Calculated properties

Task: estimate the r2SCAN+U result for HMnO7P2 [P2_1/c, monoclinic].
Answer: formation energy -2.20 eV/atom

Q: What does r2SCAN meta-GGA give for Ca2Cu2Au [C2/m]?
A: The formation energy is -0.35 eV/atom.

Task: estimate the r2SCAN+U result for Bi2CdCoO6 [P1, triclinic].
Answer: formation energy -1.22 eV/atom

Q: What does r2SCAN meta-GGA give for IrPdTi2 [P4/mmm, tetragonal]?
A: The formation energy is -0.76 eV/atom.

Task: estimate the r2SCAN+rVV10 result for chalcopyrite AgGaSe2 [I-42d, tetragonal].
Answer: formation energy -0.52 eV/atom
Measurements on it find a formation enthalpy of -239.4 kJ/mol, or -0.6203 eV/atom (298 K, EMF).

Q: What does r2SCAN meta-GGA give for MnMo3N2 [Imm2, orthorhombic]?
A: The formation energy is -0.32 eV/atom.

Q: What does r2SCAN meta-GGA give for Nb2Ni9Ag [P4/mmm]?
A: The formation energy is -0.11 eV/atom.

Q: What does HSE06 hybrid DFT give for Al3CoTa2 [R-3m, rhombohedral]?
A: The formation energy is -0.35 eV/atom.

Task: estimate the r2SCAN meta-GGA result for Pt2RhRu [R3m, rhombohedral].
Answer: formation energy -0.01 eV/atom

Q: What does r2SCAN+rVV10 give for AuBa5P [P2_1/m, monoclinic]?
A: The formation energy is -0.65 eV/atom.

Task: estimate the r2SCAN+rVV10 result for La6CBi3 [P21/c].
Answer: formation energy -0.80 eV/atom

Task: estimate the r2SCAN+rVV10 result for K2UNpS6 [P21/c].
Answer: formation energy -1.56 eV/atom

Q: What does r2SCAN meta-GGA give for Ag2BF6 [Pmc2_1, orthorhombic]?
A: The formation energy is -2.08 eV/atom.

Q: What does r2SCAN meta-GGA give for As23Ir8N [Pm, monoclinic]?
A: The formation energy is -0.39 eV/atom.

Q: What does BLYP give for Zn2Te3O8 [C2/c] (remark: it relaxed far from the starting structure)?
A: The formation energy is -1.15 eV/atom.
When Zn2Te3O8 (C2/c) is measured, the formation enthalpy is -1722 kJ/mol (powder, 298.15 K, acid-solution calorimetry in 5 N HCl).

Q: What does r2SCAN meta-GGA give for GaNb2Pd [P4/mmm, tetragonal]?
A: The formation energy is -0.35 eV/atom.

Q: What does HSE06 hybrid DFT give for Bi2MgO9PbTi2 [P3c1, trigonal]?
A: The formation energy is -2.17 eV/atom.

Q: What does r2SCAN meta-GGA give for Co2Fe6Mn [C2/m, monoclinic]?
A: The formation energy is -0.05 eV/atom.

Task: estimate the r2SCAN meta-GGA result for CuGeLa [P6_3/mmc, hexagonal].
Answer: formation energy -0.74 eV/atom

Task: estimate the r2SCAN+U+rVV10 result for Br4Cs2Mn [Pnma, orthorhombic].
Answer: formation energy -1.74 eV/atom

Task: estimate the rev-vdW-DF2 result for Pt7Se6Te2 [P-3m1, trigonal].
Answer: formation energy -0.29 eV/atom

Q: What does DFT (PBEsol) give for S8Sn3Ti [R-3m, rhombohedral]?
A: The formation energy is -0.62 eV/atom.

Q: What does optB88-vdW give for Sc3HfN4 [Cmmm] (remark: doubtful: it includes the strain energy of another functional's geometry)?
A: The formation energy is -2.21 eV/atom.

Task: estimate the r2SCAN meta-GGA result for AlLa2Ni2 [Immm, orthorhombic].
Answer: formation energy -0.40 eV/atom

Q: What does vdW-DF3-opt2 give for TiTe5 [Cmcm]?
A: The formation energy is -0.35 eV/atom.

Task: estimate the r2SCAN+rVV10 result for C18H12Br2 [P2_1/c, monoclinic].
Answer: formation energy 0.03 eV/atom

Q: What does DFT (PBEsol) give for Mg5P4Sr [P-3m1, trigonal]?
A: The formation energy is -0.81 eV/atom.

Task: estimate the r2SCAN meta-GGA result for Ag3Zn [Pmmn, orthorhombic].
Answer: formation energy -0.01 eV/atom

Task: estimate the rVV10 result for Se5SnTeZr2 [Cm, monoclinic].
Answer: formation energy -0.89 eV/atom

Task: estimate the r2SCAN meta-GGA result for IKO6Rh [P312, trigonal].
Answer: formation energy -0.83 eV/atom

Q: What does SCAN+rVV10 give for AlBiInP [P3m1, trigonal]?
A: The formation energy is -0.10 eV/atom.

Q: What does PET-OMat-S (machine-learned potential) give for AlCu [Cmcm, orthorhombic]?
A: The formation energy is -0.18 eV/atom.
Experiment gives AlCu (η2, C2/m) a formation enthalpy of -39.9 kJ/mol.